[r2SCAN+D3(BJ)] InBiPBr, sheet, two layers, turned 180°, Bi over In (remark: doubtful): density of states within about 0.2 eV of the Fermi level = 0.189 states/eV per atom
[DFT (r2SCAN)] SiGe5N8 (space group Pm) (remark: doubtful): hole mass (harmonic mean over directions) = 6.425 m_e
[r2SCAN+D3(BJ)] InGaS2, sheet, two layers, parallel, S over S: binding energy of the two layers = 0.162 J/m²
[DFT (PBEsol)] α-titanium: volume = 16.6 Å³/atom; vs lab value: volume 17.64 Å³/atom (diffraction)
[DFT (r2SCAN)] tetragonal Zn₂NCl (space group I4̄2d): volume = 16.4 Å³/atom
[PBE against the same mixture] monoclinic Zn(OH)₂·2H₂O (space group C2), compare: mixture: energy in PBE above the mixture of its competing phases = 27 meV per atom
[r2SCAN+rVV10] HgCrO4 (space group I41/amd): net moment = 0.00 μB/atom
[PET-MAD-S 1.6 (machine-learned potential)] rock salt barium monotelluride (space group Fm3̄m), +1.5% uniaxial strain along [001]: volume = 44.2 Å³/atom; vs lab value: unstrained BaTe (Fm-3m): volume 42.62 Å³/atom (diffraction)
[PBE+D3(BJ)] monoclinic W₂Se₃S (space group Cm), sheet, 2 layers: cleavage energy = 0.59 J/m2
[PET-OMAD-S (machine-learned potential)] cubic Ga₃Pt (space group Pm3̄n): volume = 15.5 Å³/atom
[GFN1-xTB (tight binding)] zinc-blende SiGe (space group F-43m), -1.5% biaxial strain in the (001) plane, other dimensions held (remark: doubtful: the gap is so narrow that the bands may be inverted): hole mass (harmonic mean over directions) = 0.219 m_e
[PET-MAD-S 1.6+D3(BJ) (machine-learned potential)] GeSnC2 (space group P-4m2): mean lattice thermal conductivity at 300 K = 110.0 W/(m K), lattice thermal conductivity across the c axis at 300 K = 118.4 W/(m K), lattice thermal conductivity along the c axis at 300 K = 93.36 W/(m K), mean lattice thermal conductivity at 300 K with a single isotope of each element = 215.5 W/(m K)
[DFT (r2SCAN)] monoclinic Ca₇Hg₅O₆Br₁₂ (space group Pm): density = 5.09 g/cm³, energy above competing phases = 19 meV/atom, cohesive energy = 3.48 eV/atom
[r2SCAN+rVV10] Si3Cl4F4 (space group P1): energy of formation = -2.17 eV/atom
[r2SCAN+rVV10] tetragonal elemental bismuth (space group I4₁/acd): density = 11.00 g/cm³, energy above competing phases = 127 meV/atom, cohesive energy = 2.42 eV/atom, states at Fermi level = 0.58 per eV per atom; vs lab value: Bi (A7, R-3m): density 9.79 g/cm³ (298 K); Bi (R-3m): cohesive energy 2.15 eV per atom (0 K)
[r2SCAN+rVV10] tetragonal BaMnSn (space group P4/nmm): largest atomic moment = 4.28 μB, magnetisation = 0.00 T, size of the spin polarisation at Fermi level = 0.0 %, lead of parallel spins over the best other order = -150 meV per magnetic atom